Calculated properties

When Ba in Fm-3m is calculated with RPBE, the average volume per atom is 56.9 Å³ per atom. As measured, Ba (Im-3m) has a volume of 63.44 Å³/atom (300 K, diffraction).
When the (111) surface of C in Fd-3m (4.1 Å film, hydrogen-capped) is calculated with HSE06@PBE, the calculated E_gap is 3.84 eV. When bulk C (diamond, Fd-3m) is measured, the band gap is 5.47 eV.
We ran PBEsol on wurtzite carborundum and found that its lowest zone-center optical phonon frequency (negative if imaginary) is 253.3 cm^-1, its isotropic average of the lattice thermal conductivity tensor at 300 K is 499.1 W/m·K, its basal-plane (⊥ c) lattice thermal conductivity at T = 300 K is 519.4 W/m·K, its κph ∥ c at 300 K is 458.7 W/m·K and its lattice thermal conductivity (κxx + κyy + κzz)/3 at 300 K with one isotope per element is 564.5 W/m·K. In the lab, SiC (4H, P63mc) shows a thermal conductivity of 345 W/(m K) (single crystal, along c, 300 K, semi-insulating). In the lab, SiC (6H, P63mc) shows a thermal conductivity of 490 W/(m K) (single crystal, in the basal plane, 300 K, high purity). In the lab, SiC (α, P63mc) shows a thermal conductivity of 490 W/(m K) (300 K).
We ran PBEsol on rock-salt scandium monoantimonide and found that its a-axis length is 5.804 Å, its calculated density is 5.665 g/cm3, its mean nearest-neighbour distance is 2.902 Å, its d_min(Sc–first shell) is 2.902 Å and its longest Sc bond length in the first coordination shell is 2.902 Å. Experimentally, it has a = 5.852 Å (diffraction).